Simulation summary

CsNaH2 in R3m by PBEsol (remark: doubtful) => hole effective mass (harmonic mean over directions) 0.786 m0
CaPt3O4 in Pm-3n, cubic by r2SCAN => bare plasma frequency ωpl 1.73 eV, Fermi-surface rms average of vF 3.50 ×10⁵ m/s, ρλ 62.8 ×10⁻¹⁶ Ω m²
TiCoGa5 in P4/mmm by r2SCAN => elastic stiffness C11 226 GPa, elastic stiffness C12 45.5 GPa, elastic stiffness C13 86.5 GPa, elastic stiffness C33 213 GPa, elastic stiffness C44 55.9 GPa, elastic stiffness C66 46.7 GPa
rock salt InN in Fm-3m, cubic, under uniaxial strain of -0.5% in the [111] direction by TM => mean atomic volume 12.6 Å³ per atom; vs experiment: unstrained InN (P63mc): volume 15.39 Å³/atom (diffraction)
Cs4KF5 in I4 by PET-MAD-S 1.6 (machine-learned potential) => Hill-averaged shear modulus GH 9.13 GPa, Young's modulus E in the Hill approximation 24.38 GPa, second-order elastic constant C11 44.43 GPa, second-order elastic constant C12 17.43 GPa, second-order elastic constant C13 11.43 GPa, second-order elastic constant C33 51.38 GPa
GaAl4N2As3 in I-4m2, on the lattice of GaAl4N2P3 by PBEsol => lowest Γ-point phonon frequency excluding acoustic modes (imaginary reported as negative) 48.13 1/cm
C9H4OF4 in P1, triclinic by r2SCAN+rVV10 shifted to the HSE06 gap => refractive index in the long-wavelength limit 1.76, ion-clamped dielectric constant 3.10, optical constant n at 589 nm 1.82, long-wavelength Δn 0.583, birefringence at 589 nm 0.677, Abbe coefficient 17
FeSi4As4 in P1, O on As's site, site 1a at 0.76 0.66 0.57 by r2SCAN with HSE06 band edges => E_ZPL (hole capture, initial charge 0) 1.30 eV, relaxation energy for hole capture in charge state 0 0.16 eV, average vibrational quantum for hole capture by a center of charge 0 37 meV, Huang–Rhys factor (lower bound) for hole capture in the 0 charge state 4.3, classical NMP hole-capture barrier (initial charge state 0) 2.03 eV, emission peak energy for radiative hole capture in charge state 0 1.14 eV
Ba8RhPd5 in I-4, tetragonal by r2SCAN => elastic stiffness C11 50.9 GPa, elastic stiffness C12 16.7 GPa, elastic stiffness C13 15.7 GPa, elastic stiffness C33 49.4 GPa, elastic stiffness C44 8.6 GPa, elastic stiffness C66 9.9 GPa
orthorhombic LiGaS2 by r2SCANh => theoretical minimum direct band gap 4.33 eV, bandgap calculated with spin–orbit coupling (SOC) 4.32 eV, mass per unit volume 2.92 g/cm³, formation energy ΔEcp relative to the most competing phases -105 meV/atom; vs experiment: band gap 4.15 eV (orthorhombic Pna21, single crystal, optical absorption), band gap 4.15 eV, density 2.94 g/cm³ (calculated X-ray density)
GaN channel with an amorphous Mg0.6Zn0.4O0.86N0.1 dielectric by dielectric-dependent PBE0 (remark: a learned potential made the glass) => theoretical insulator band gap 3.629 eV
Na3In(PO4)2 in C2/m, monoclinic by r2SCAN => B/G ratio 1.81, P-wave velocity VP 6.13 km/s, shear wave velocity 3.46 km/s, mean sound velocity vm 3.85 km/s, θD 502 K, amorphous limit of the lattice thermal conductivity 1.4 W/(m K)
LuRu2P2 in I4/mmm, tetragonal by HSE06 => lowest Γ-point phonon frequency excluding acoustic modes (imaginary reported as negative) 94.91 1/cm
chalcopyrite ZnSnP2 in I-42d, tetragonal, Gd atom occupying a Zn lattice site by HSE06 (remark: 4f levels left out) => (+/0) level relative to the valence band maximum 1.66 eV, (+/0) level's depth below the conduction band minimum 0.01 eV
amorphous Ga2O3, interstitial Cu, mean over sites by HSE06 (remark: this method failed its lab check; a learned potential made the glass; only 1 of 6 sites gave a value) => U_eff (q = +1) 2.93 eV, U_eff (q = 0) -1.85 eV
AgAu6Sn in Amm2, orthorhombic by r2SCAN => bare plasma frequency ωpl 6.67 eV, Fermi-surface rms average of vF 10.2 ×10⁵ m/s, ρλ 11.8 ×10⁻¹⁶ Ω m², min. plasma freq. 6.32 eV, largest principal plasma frequency 6.86 eV, product of resistivity and electron mean free path along the most favourable axis 11.1 ×10⁻¹⁶ Ω m²